Computed values

We ran DFT-r2SCAN on monoclinic YAsP₄ (space group P2₁/m) and found that its highest phonon frequency is 495 cm-1, its mean phonon frequency is 254 cm-1, its Debye temperature of the mean phonon frequency is 488 K, its widest phonon gap is 55 cm-1, its zero point energy is 47.3 meV/atom and its isochoric specific heat at 298 K is 0.449 J/(g K).
When hexagonal diamond Si (space group P63/mmc) is calculated with DFT-r2SCAN, the band gap's slope at 300 K (by thermal expansion) is -0.03 meV/K, the band gap's zero point shift (by thermal expansion) is 5 meV and the band gap's shift at 300 K (by thermal expansion) is -3 meV.
When orthorhombic Au₃Al (space group Pmmn) is calculated with DFT-r2SCAN, the permittivity at 633 nm (ε1) is -11 and the permittivity at 633 nm (ε2) is 7.1.
We ran DFT-r2SCAN on Sc7Ir2Te2 (space group Imm2) and found that its bulk modulus is 85 GPa.
We ran DFT-HSE06 on a S-on-Zn antisite in 15R-ZnS (Wyckoff position 3a (0, 0, 0)) (remark: further charges may be stable) and found that its transition level above valence band (+2/+1) is 0.01 eV, its transition level below conduction band (+2/+1) is 3.41 eV, its transition level above valence band (+1/0) is 0.64 eV, its transition level below conduction band (+1/0) is 2.78 eV, its transition level above valence band (0/-2) is 2.07 eV and its transition level below conduction band (0/-2) is 1.35 eV.
When Y4ZnS3 (space group I4/mmm) is calculated with DFT-r2SCAN, the permittivity at 633 nm (ε1) is -1.1 and the permittivity at 633 nm (ε2) is 11.
We ran DFT-PBEsol on TaAu4 (space group I4/m) and found that its volume is 16.9 Å³/atom.
We ran r2SCAN+rVV10 on Cs2Li2GeCl6 (space group C2/m) and found that its electrons per atom (filled shells, Cs 5p) is 6.0, its band centre from the valence band top (filled shells, Cs 5p) is -7.15 eV, its electrons per atom (filled shells, Ge 4s) is 2.0, its band centre from the valence band top (filled shells, Ge 4s) is -5.50 eV, its electrons per atom (filled shells, Ge 4p) is 1.5 and its electrons per atom (filled shells, Cl 3p) is 5.7.
We ran DFT-r2SCAN on TiSi₂ on Si(100), with interfacial Te and found that its interface energy is 1.55 J/m².
When Bi2Ge2Se5 (space group P-3m1) is calculated with r2SCAN + SOC (remark: The undoped crystal's own electrons and holes change the coefficient by 10 μV/K or more up to 10¹⁹ per cm³ at 600 K and up to 10²⁰ at 900 K, and the second set's often at heavier doping and lower temperature too. Those values hang on the gap, and on giving electrons and holes the same relaxation time. r2SCAN usually makes a gap too narrow. HSE06 gives these bands a gap of 0.39 eV), the undoped Seebeck coefficient (a, 300 K) is -72 μV/K, the undoped Seebeck coefficient (a, 600 K) is 13 μV/K, the undoped Seebeck coefficient (c, 300 K) is 401 μV/K, the undoped Seebeck coefficient (c, 600 K) is 390 μV/K and the undoped Seebeck coefficient (c, 900 K) is 333 μV/K.
When tetragonal Cu₃Al (space group I4/mmm) is calculated with SG4, the lowest optical phonon at the zone centre (negative if imaginary) is 155.8 cm⁻¹.
When the (100) surface of Sm3Ir2Si2 (space group Cmcm) (ending in Sm3Ir2Si2 over Sm3Ir2Si2) is calculated with DFT-r2SCAN, the outer atoms move out from slab middle (Sm) is 0.14 Å and the outer atoms move out from slab middle (Si) is -0.04 Å.
We ran r2SCAN0 on RbBr3 (space group R-3m) and found that its calculated smallest direct gap is 4.585 eV.
We ran r2SCAN+rVV10 on P42/mnm IrO2(100) on Amm2 BaTiO3(010), fit 3 and found that its shortest distance across is 1.95 Å and its interface dipole is 1.77 eV.
Experiment gives KAlO2 (Pbca) a formation enthalpy of -1141 kJ/mol (298 K). When orthorhombic KAlO₂ (space group Pna2₁) is calculated with TM, the formation energy is -2.63 eV/atom.
When Pd₅B₂(100) grown on Bi₂GeTe₄(0001) is calculated with r2SCAN+rVV10, the shortest distance across is 2.54 Å and the interface dipole is 0.360 eV.
We ran r2SCANh on MgZn4O5 (space group P3m1) and found that its static dielectric constant is 7.8.
We ran DFT-PBEsol on monoclinic ScInAl₂N₄ (space group C2/m) (under biaxial strain of -0.8% in the (100) plane) and found that its lowest optical phonon at the zone centre (negative if imaginary) is 166.5 cm⁻¹, its mean lattice thermal conductivity at 300 K is 14.32 W/(m K) and its mean lattice thermal conductivity at 300 K with a single isotope of each element is 14.33 W/(m K).
When monoclinic HgPoCl (space group C2/m) is calculated with r2SCAN + SOC, the r2SCAN gap with the coupling is 0.31 eV.
When Ti2ZnN (space group P63/mmc) is calculated with DFT-r2SCAN, the field gradient Vzz (Ti) is 2.02 ×10²¹ V/m², the field gradient's asymmetry (Ti) is 0.00, the quadrupole coupling size (Ti) is 12.1 MHz, the highest NQR line (Ti) is 2.58 MHz, the field gradient Vzz (Zn) is -9.74 ×10²¹ V/m² and the field gradient's asymmetry (Zn) is 0.00.
When tetragonal SrCuGaN (space group P4/nmm) is calculated with PET-MAD-S 1.6 (machine-learned potential), the bulk modulus is 82 GPa.
We ran DFT-PBE on zinc-blende BeSe (space group F-43m) and found that its volume is 17.4 Å³/atom.
We ran DFT-r2SCAN on tetragonal MgRu₂B₂ (space group P4/mbm) and found that its formation energy is -0.27 eV/atom.
Experiment gives Sr2YTaO6 (P21/c) an optical gap of 4.7 eV (at room temperature, from the onset of optical absorption). We ran GW (G0W0@r2SCAN) on double perovskite Sr₂YTaO₆ and found that its calculated band gap is 6.15 eV.